Experiment gives Au3F8 (P21/c) a volume of 14.71 Å³/atom (diffraction). We ran r2SCAN+rVV10 on Au<sub>3</sub>F<sub>8</sub> (P2<sub>1</sub>/c) and found that its V/N is 14.0 Å3/atom.